| compound | symmetry | case | experimental value | functional | computed electronic band gap [eV] |
|---|---|---|---|---|---|
| LiAg2SO4 | I4/mmm, tetragonal | - | - | TASK | 3.43 |
| GeBi2Te4 | - | sheet, +2% biaxial strain in its plane | - | HSE | 0.54 |
| Cs3LuCl6 | R-3c, rhombohedral | - | - | HSE | 6.44 |
| CuMgN | I4/mmm, tetragonal | - | - | HSE | 1.54 |
| zinc-blende AlP | - | [111] axis strained uniaxially by +2% | unstrained AlP (sphalerite, F-43m): band gap 2.5 eV (298 K) | B3LYP | 2.91 |
| MgZnO2 | P-4m2, tetragonal | under biaxial strain of -1% in the (100) plane | MgZnO2 (alloy, P63mc): band gap 4.5 eV (film) | SCAN | 2.47 |
| ZnBeGe2N4 | Pmm2, orthorhombic | - | - | r2SCANh | 3.22 |
| Rb3(CN)(N3)Br | P1, triclinic | - | - | HSE | 6.05 |